{"compound": "CaCrO4", "space_group": "I41/amd", "system": "temperature: 300", "method": "DFT (r2SCAN)", "four-phonon contribution to the total scattering rate of heat-carrying phonons at room temperature (BTE, r2SCAN) [%]": 18, "phonon MFP at 50% of cumulative κL at room temperature from the Boltzmann transport equation with r2SCAN [nm]": 16.0}
{"compound": "tetragonal K2MoBr4F2", "space_group": "I4/mmm", "method": "r²SCAN+rVV10", "E_f [eV atom⁻¹]": -1.79}
{"compound": "tetragonal LiNdO2", "space_group": "P4/mmm", "method": "DFT (r2SCAN)", "density ρ [g/cm^3]": 6.22, "decomposition energy ΔEd (compound minus competing phases) [meV per atom]": 155}
{"compound": "NaLiS2", "space_group": "P63/mmc", "method": "hybrid DFT (HSE06)", "theoretical band gap [eV]": 1.99}
{"compound": "CrVAs2O6", "space_group": "P-31c", "method": "r²SCAN+rVV10", "density ρ [g/cm^3]": 4.45, "decomposition energy ΔEd (compound minus competing phases) [meV per atom]": 14, "cohesive energy [eV atom⁻¹]": 5.15}
{"compound": "monoclinic Li2AlRhS4", "space_group": "P2/c", "method": "DD-r²SCANH with spin-orbit coupling", "energy by which the lowest direct gap exceeds the band gap with the DD-r2SCANH functional [eV]": 0.17}
{"compound": "PdAgCd2", "space_group": "Fm-3m", "system": "wavelength: 633, thickness: 10", "method": "PBEsol, from the optical spectrum", "plasma frequency of the Drude term [eV]": 8.63}
{"compound": "monoclinic Li2Fe(SO4)2", "space_group": "C2", "method": "DFT (r2SCAN)", "maximum local magnetic moment [Bohr magnetons]": 3.46, "saturation magnetic polarisation Js [T]": 0.00, "energy of the lowest non-ferromagnetic order relative to the ferromagnetic state [meV per magnetic atom]": -4.5, "observed": "Li2Fe(SO4)2 (P21/c): ordered moment = 3.23 μB (for Fe, 1.85 K, neutron powder diffraction)"}